First-principles data

Formula; Symmetry; Case; Theory; Remark; Mean electron effective mass [electron masses]; experiment
K6OI2Cl2; C2/m, no. 12; -; r2SCAN+rVV10; -; 0.52; -
SnF4 (tin fluoride); C2/c, no. 15; 4 GPa; PBEsol+D3; -; 0.48; -
Ba8Ti3Nb4O24; P3m1; -; r²SCAN; -; 1.60; -
CsLi2I3 (cesium lithium iodide); P-4m2, no. 115; -; r2SCAN+rVV10; -; 0.59; -
Bi2S3 (bismuth sulfide); C2/m, no. 12; -; r2SCAN+rVV10; -; 0.38; Bi2S3 (Pnma): electron mass = 0.76 m_e (polycrystal, 3.4e+19 carriers per cm³, 295 K)
Ca(SH)I; P63mc; -; r2SCAN+rVV10; -; 0.72; -
RbNaZnSe2 (rubidium sodium zinc selenide); C2/c, no. 15; -; r²SCAN; -; 0.24; -
C16H12N4O4Zn; C2/c, no. 15; -; r2SCAN+rVV10; -; 13.00; -
NaLuFeO3 (sodium lutetium iron oxide); Cmcm, no. 63; -; r2SCAN+U; -; 0.69; -
SnO2 (tin oxide); I4/m, no. 87; shear strain of +3.38% between the [100] and [001] directions; r²SCAN; -; 0.31; unstrained SnO2 (P42/mnm): electron mass = 0.3 m_e (density-of-states)
Ca3CoN3; Cmcm; -; r²SCAN; -; 2.20; -
Rb4PdO2 (rubidium palladium oxide); R-3m, no. 166; -; r2SCAN+rVV10; -; 0.98; -
Cs4AuBr3 (cesium gold bromide); Cmmm, no. 65; -; GAM; -; 0.61; -
Ag2BeCl4 (silver beryllium chloride); I-42m, no. 121; -; r2SCAN+rVV10; -; 0.41; -
CaZrSe3 (calcium zirconium selenide); Pnma, no. 62; -; r²SCAN; -; 0.55; -
Rb3Mg2PaO6; C2/m; -; r²SCAN; -; 12.00; -
LuZn3P3 (lutetium zinc phosphide); P6_3/mmc, no. 194; -; r²SCAN; -; 0.42; -
YWN3 (yttrium tungsten nitride); Pm, no. 6; -; PBEsol; -; 0.27; -
Zn2GeTe4; I-42m, no. 121; -; r2SCAN+D3(BJ)-ATM; -; 0.50; -
Sr2SbBr; I4_1/amd, no. 141; -; MS-B86bl; doubtful; 0.43; -
CaSnO3 (calcium tin oxide); R-3, no. 148; -; LMBJ; -; 0.55; -
Cs2AgAuCl6; I4/mmm; +0.8% uniaxial strain along [001]; rSCAN; -; 0.33; -
Al3Ga2Sb2As3; Cm; -; r²SCAN; -; 0.27; -
Ba2SrSb2 (barium strontium antimonide); P-3m1, no. 164; -; vdW-DF-cx; -; 0.18; -
ordered Hg0.5Mg0.5Te; P6_3mc, no. 186; -; PBEsol; doubtful: the gap is so narrow that the bands may be inverted; 0.03; -
HoFeTeO6; P-31c, no. 163; -; r2SCAN+U; -; 22.00; -
NaAs3O4I2; Amm2, no. 38; 4 GPa; r²SCAN; -; 0.32; -
ordered LiSn0.5Ge0.5S2; Cm, no. 8; -; BEEF-vdW; -; 0.54; -
KAmSiS4; P2_1, no. 4; -; r2SCAN+rVV10; -; 11.00; -
C12H14O3; P-1, no. 2; -; r2SCAN+rVV10; -; 6.80; -
K2Pb2Te2S; C2/m, no. 12; -; r2SCAN+rVV10; -; 0.44; -
Tl2CoGeO6; R3, no. 146; -; r2SCAN+U; -; 0.21; -